Experiment gives HoAl2 (Fd-3m) a melting point of 1803 K. PET-OMat corrected by PBEsol, by thermodynamic integration gives MgCu2-type HoAl2 a melting point by a potential corrected by DFT of 1822 K, a heat of fusion by a potential corrected by DFT of 91.2 kJ/mol and a change of volume on melting by a potential corrected by DFT of 10.5 %.

Experimentally, FeAsO4 (phase not stated) has a standard entropy of 161.54 J/(mol K) (298 K). a learned potential, harmonic, on a structure that the potential relaxed and DFT didn't predicts that tetragonal FeAsO4 (I4_1md) has a ratio of the lowest phonon gap's upper edge to its lower (1 if there is no gap) by a learned potential of 1.05, a zero-point energy by a learned potential of 80.2 meV per atom and a vibrational entropy at 298 K by a learned potential of 88.8 J/(mol K).

PET-OMAD-S (machine-learned potential) gives rhombohedral Ga3AlAs4 (R3m) an entropy at 298.15 K of 257.12 J/(mol K).

DFT (PBEsol) predicts that Heusler LiPd2Ge (Fm-3m) has a lowest optical phonon at the zone centre (negative if imaginary) of 130.4 cm⁻¹, a mean linear thermal expansion coefficient at 300 K of 15.14 10⁻⁶/K, a mean Grüneisen parameter at 300 K of 2.281, a heat capacity at constant pressure at 300 K of 94.76 J/(mol K) and an entropy at 298.15 K of 132.64 J/(mol K).

a learned potential, quasi-harmonic to first order, at constant pressure, on a structure that the potential relaxed and DFT didn't predicts that BaOs4Sb12 skutterudite has a heat capacity at constant pressure at 300 K by a learned potential of 413 J/(mol K).

PET-OMAD-S (machine-learned potential) gives cubic Ba3PbF8 (Pm-3m) a mean linear thermal expansion coefficient at 300 K of 20.70 10⁻⁶/K, a mean Grüneisen parameter at 300 K of 1.807, a heat capacity at constant pressure at 300 K of 290.9 J/(mol K) and an entropy at 298.15 K of 415.8 J/(mol K).

PET-OMAD, harmonic, on a structure that the potential relaxed and DFT didn't gives orthorhombic LiBaSrAu (Pmmn) a ratio of the lowest phonon gap's upper edge to its lower (1 if there is no gap) by a learned potential of 2.38, a zero-point energy by a learned potential of 21.1 meV per atom and a vibrational entropy at 298 K by a learned potential of 192.4 J/(mol K).

PET-OMAD-S (machine-learned potential) gives tetragonal Ge3Sn (P-4m2) a lowest optical phonon at the zone centre (negative if imaginary) of 53.84 cm⁻¹, a mean linear thermal expansion coefficient at 300 K of 6.393 10⁻⁶/K, a mean Grüneisen parameter at 300 K of 0.691, a heat capacity at constant pressure at 300 K of 94.52 J/(mol K) and an entropy at 298.15 K of 147.16 J/(mol K).

r²SCAN+U, harmonic gives Cd2V2O7 (P-31m) a ratio of the lowest phonon gap's upper edge to its lower (1 if there is no gap) by r2SCAN+U of 1.09, a zero-point energy by r2SCAN+U of 67.8 meV per atom and a vibrational entropy at 298 K by r2SCAN+U of 243 J/(mol K).

PET-MAD, anharmonic (SCPH), at 300 K, on a structure that the potential relaxed and DFT didn't predicts that hexagonal CaZnPCl (P6_3mc) (temperature: 300) has a volume at 300 K by SCPH in a learned potential of 22.82 Å³ per atom and a vibrational entropy at 300 K by SCPH in a learned potential of 124.4 J/(mol K).

DFT (PBEsol) predicts that rhombohedral PbSnSe2 (R-3m) has a lowest optical phonon at the zone centre (negative if imaginary) of 44.07 cm⁻¹, a mean linear thermal expansion coefficient at 300 K of 19.16 10⁻⁶/K, a mean Grüneisen parameter at 300 K of 2.115, a heat capacity at constant pressure at 300 K of 101.72 J/(mol K) and an entropy at 298.15 K of 194.56 J/(mol K).

In the lab, ZrN (Fm-3m) at ambient pressure shows a linear thermal expansion coefficient of 7.03 10⁻⁶/K (ceramic, mean up to the stated temperature), a heat capacity of 40.44 J/(mol K) (298.15 K) and a standard entropy of 9.29 cal/(mol K) (298 K, S298 - S0, without zero-point entropy). PET-OMAD-S (machine-learned potential) predicts that cubic ZrN (at 2.5 GPa) has a mean linear thermal expansion coefficient at 300 K of 6.402 10⁻⁶/K, a mean Grüneisen parameter at 300 K of 1.754, a heat capacity at constant pressure at 300 K of 39.42 J/(mol K) and an entropy at 298.15 K of 38.00 J/(mol K).

PET-OMAD-S (machine-learned potential) predicts that Li3Al2 (R-3m) has an entropy at 298.15 K of 114.05 J/(mol K).

PET-OMAD-S (machine-learned potential) gives trigonal TaHfC2 (P-3m1) an entropy at 298.15 K of 88.12 J/(mol K).

DFT (PBEsol) gives rhombohedral KLaO2 (R-3m) a lowest optical phonon at the zone centre (negative if imaginary) of 88.58 cm⁻¹, a mean linear thermal expansion coefficient at 300 K of 14.21 10⁻⁶/K, a thermal expansion coefficient across the c axis at 300 K of 9.309 10⁻⁶/K, a thermal expansion coefficient along the c axis at 300 K of 24.00 10⁻⁶/K, a mean Grüneisen parameter at 300 K of 1.407 and a heat capacity at constant pressure at 300 K of 91.52 J/(mol K).

a learned potential, harmonic, at constant volume, on a structure that the potential relaxed and DFT didn't gives rhombohedral CdCoTc2O6 (R3) a harmonic heat capacity at 298 K by a learned potential of 193 J/(mol K).

a learned potential, quasi-harmonic to first order, at constant pressure, on a structure that the potential relaxed and DFT didn't gives cubic LiNiGa2 (Fm-3m) a heat capacity at constant pressure at 300 K by a learned potential of 92.8 J/(mol K).

a learned potential, harmonic, on a structure that the potential relaxed and DFT didn't gives tetragonal Cs2NaSbS4 (I-42m) a ratio of the lowest phonon gap's upper edge to its lower (1 if there is no gap) by a learned potential of 1.21, a zero-point energy by a learned potential of 29.6 meV per atom and a vibrational entropy at 298 K by a learned potential of 314.4 J/(mol K).

DFT (PBEsol) gives GaAl2PSb2 (Cm) a lowest optical phonon at the zone centre (negative if imaginary) of 58.28 cm⁻¹, a mean linear thermal expansion coefficient at 300 K of 3.852 10⁻⁶/K, a mean Grüneisen parameter at 300 K of 0.495, a heat capacity at constant pressure at 300 K of 135.36 J/(mol K) and an entropy at 298.15 K of 189.18 J/(mol K).

PET-OMAD-S (machine-learned potential) gives CaCu5 (P6/mmm) a lowest optical phonon at the zone centre (negative if imaginary) of 91.59 cm⁻¹, a mean linear thermal expansion coefficient at 300 K of 14.36 10⁻⁶/K, a mean Grüneisen parameter at 300 K of 1.545, a heat capacity at constant pressure at 300 K of 144.84 J/(mol K) and an entropy at 298.15 K of 205.68 J/(mol K).

PET-MAD, by thermodynamic integration predicts that Ca3Cu3Si4 (Cmcm) has a melting point by a universal potential of 1321 K, a heat of fusion by a universal potential of 223 kJ/mol and a change of volume on melting by a universal potential of 5.4 %.

PET-MAD, harmonic (on a structure that the potential relaxed and DFT didn't) gives monoclinic HgPtO2 (C2/m) a ratio of the lowest phonon gap's upper edge to its lower (1 if there is no gap) by a learned potential of 1.2, a zero-point energy by a learned potential of 54.8 meV per atom, a vibrational entropy at 298 K by a learned potential of 112.4 J/(mol K) and a harmonic heat capacity at 298 K by a learned potential of 80.4 J/(mol K).

PET-OMAD, harmonic, at constant volume, on a structure that the potential relaxed and DFT didn't gives Ca2ZnSi3 (Imm2) a harmonic heat capacity at 298 K by a learned potential of 134.4 J/(mol K).

In experiments on SnSe (Pnma), the standard entropy is 88.7 J/(mol K) (298 K). In experiments on SnSe (α, Pnma), the heat capacity is 51.9 J/(mol K) (298.15 K, assessed from calorimetry). DFT (PBEsol) gives rock-salt SnSe (Fm-3m) a mean linear thermal expansion coefficient at 300 K of 19.86 10⁻⁶/K, a mean Grüneisen parameter at 300 K of 2.170, a heat capacity at constant pressure at 300 K of 50.90 J/(mol K) and an entropy at 298.15 K of 93.54 J/(mol K).

a learned potential, harmonic, at constant volume, on a structure that the potential relaxed and DFT didn't gives Ti2TaGe (P4/mmm) a harmonic heat capacity at 298 K by a learned potential of 92.4 J/(mol K).

Experiment gives MgS (Fm-3m) a heat capacity of 45.6 J/(mol K) (298.15 K, evaluated compilation) and a standard entropy of 50.33 J/(mol K) (298.15 K). Experiment gives MgS (cubic, Fm-3m) a linear thermal expansion coefficient of 14.6 10⁻⁶/K. DFT (PBEsol) predicts that MgS (F-43m) has a mean linear thermal expansion coefficient at 300 K of 4.629 10⁻⁶/K, a mean Grüneisen parameter at 300 K of 0.504, a heat capacity at constant pressure at 300 K of 43.92 J/(mol K) and an entropy at 298.15 K of 51.60 J/(mol K).

When Na3AlF6 (P21/c) is measured, the standard entropy is 238.4 J/(mol K) (cryolite, 298 K). r²SCAN, harmonic predicts that monoclinic Na3AlF6 (P2_1/c) has a ratio of the lowest phonon gap's upper edge to its lower (1 if there is no gap) by r2SCAN of 1.19, a zero-point energy by r2SCAN of 54.2 meV per atom and a vibrational entropy at 298 K by r2SCAN of 226 J/(mol K).

a learned potential, quasi-harmonic to first order, at constant pressure, on a structure that the potential relaxed and DFT didn't predicts that PrMgAu2 (P63/mmc) has a heat capacity at constant pressure at 300 K by a learned potential of 98.8 J/(mol K).

a learned potential, quasi-harmonic to first order, at constant pressure, on a structure that the potential relaxed and DFT didn't gives DyRhBi (Pnma) a heat capacity at constant pressure at 300 K by a learned potential of 74.7 J/(mol K).

In the lab, BaS (Fm-3m) shows a linear thermal expansion coefficient of 12 10⁻⁶/K (cubic, 298 to 1273 K), a heat capacity of 49.4 J/(mol K) (298.15 K) and a standard entropy of 78.2 J/(mol K) (cubic, 298 K). DFT (PBEsol) predicts that rock-salt BaS (Fm-3m) has a mean linear thermal expansion coefficient at 300 K of 12.91 10⁻⁶/K, a mean Grüneisen parameter at 300 K of 1.438, a heat capacity at constant pressure at 300 K of 48.88 J/(mol K) and an entropy at 298.15 K of 78.98 J/(mol K).

a learned potential, harmonic, at constant volume, on a structure that the potential relaxed and DFT didn't gives tetragonal CaMg4Ag2Ge2 (P4/mmm) (element: Ca) a harmonic heat capacity at 298 K by a learned potential of 211.5 J/(mol K).

PBEsol, harmonic, at constant volume predicts that tetragonal Ta2AuBe2 (P4/mbm) (element: Au) has a harmonic heat capacity at 298 K by PBEsol of 101.0 J/(mol K).